Simulation summary

1. CePt in Cmcm, +2.4% strain applied along the [100] axis: PET-OMat-S (machine-learned potential) volume per atom 23.7 A^3/atom [experiment: unstrained CePt (Cmcm): volume 23.78 Å³/atom (diffraction)]
2. VReFe4 in F-43m, +1% biaxial strain in the (001) plane: r2SCAN (remark: doubtful) volume per atom 12.6 A^3/atom
3. Cs2TlCuF6 in I4/mmm: r2SCAN+U volume per atom 17.7 A^3/atom
4. KIF<sub>2</sub> in P6<sub>3</sub>/mmc, under biaxial strain of -3% in the (10-10) plane: WC volume per atom 24.9 A^3/atom
5. ZrTiPdAu in P4mm: r2SCAN volume per atom 17.8 A^3/atom
6. forsterite (magnesium orthosilicate): vdW-DF3-opt2 volume per atom 10.4 A^3/atom [experiment: volume 10.34 Å³/atom (296 K, diffraction)]
7. CoAgSn<sub>4</sub> in P4/mmm: LDA volume per atom 21.2 A^3/atom
8. ordered Sn<sub>0.25</sub>Ge<sub>0.75</sub> in P-4m2, under biaxial strain of +1% in the (001) plane: PBEsol volume per atom 25.9 A^3/atom
9. Ba<sub>2</sub>CuZn in R3m: MS-PBEl volume per atom 38.7 A^3/atom
10. MoP in P-6m2: r2SCAN volume per atom 14.4 A^3/atom [experiment: volume 14.35 Å³/atom (diffraction)]
11. PdAl in P2<sub>1</sub>3, under biaxial strain of +1% in the (001) plane: MS1 volume per atom 14.5 A^3/atom
12. In4AlPAs4 in Cm, +2% biaxial strain in the (001) plane: r2SCAN volume per atom 27.2 A^3/atom
13. SrCa<sub>2</sub>P<sub>2</sub> in P-3m1: r2SCAN volume per atom 28.7 A^3/atom
14. Li<sub>3</sub>Ga<sub>3</sub>SSe<sub>5</sub> in Cm: rVV10 volume per atom 23.1 A^3/atom
15. chalcopyrite silver thiogallate in I-42d, under biaxial strain of +0.8% in the (100) plane: MACE-MPA-0+D3(BJ) (machine-learned potential) volume per atom 21.4 A^3/atom [experiment: unstrained AgGaS2 (I-42d): volume 21.30 Å³/atom (diffraction)]
16. Fe3NiP2 in Pmm2: r2SCAN volume per atom 11.1 A^3/atom
17. U<sub>2</sub>PdGa<sub>3</sub> in Cm: r2SCAN volume per atom 20.4 A^3/atom
18. ThMgAsN in R-3m: r2SCAN volume per atom 20.3 A^3/atom
19. PtAsN in P2<sub>1</sub>3: PBEsol volume per atom 13.2 A^3/atom
20. C<sub>22</sub>H<sub>18</sub>O<sub>8</sub> in P-1: r2SCAN+rVV10 volume per atom 9.1 A^3/atom [experiment: volume 9.90 Å³/atom (298 K, diffraction)]
21. ordered MgZn<sub>0.5</sub>Cd<sub>0.5</sub>PtO<sub>4</sub> in Imm2: MACE-MPA-0+D3(BJ) (machine-learned potential) volume per atom 11.7 A^3/atom
22. CdSiAsP in P-4, (2,2) superlattice: HSE06 volume per atom 22.5 A^3/atom
23. Sc<sub>3</sub>VCo<sub>4</sub> in R-3m: r2SCAN (remark: doubtful) volume per atom 14.6 A^3/atom
24. Ni<sub>3</sub>Se<sub>8</sub> in R-3: r2SCAN volume per atom 19.4 A^3/atom
25. zinc-blende cadmium sulphide: HSE06 volume per atom 25.5 A^3/atom [experiment: volume 24.81 Å³/atom (diffraction)]
26. Cs<sub>2</sub>AgGaCl<sub>6</sub> in Fm-3m: HSE06 volume per atom 27.9 A^3/atom
27. LaYCu<sub>2</sub>Al<sub>6</sub> in Amm2: HSE06 volume per atom 18.9 A^3/atom
28. Ti2SiGe in P2/m: r2SCAN volume per atom 15.2 A^3/atom
29. NaYTe2 in R-3m: r2SCAN+rVV10 volume per atom 31.1 A^3/atom
30. barium carbide (BaC<sub>2</sub>) in Cmcm: r2SCAN volume per atom 17.6 A^3/atom
31. Co<sub>3</sub>GaAl<sub>2</sub>In in C2/m, under biaxial strain of -4.5% in the (001) plane: PBEsol volume per atom 13.0 A^3/atom
32. Ti<sub>5</sub>Pd<sub>4</sub>Zn in Pmmm: r2SCAN volume per atom 15.4 A^3/atom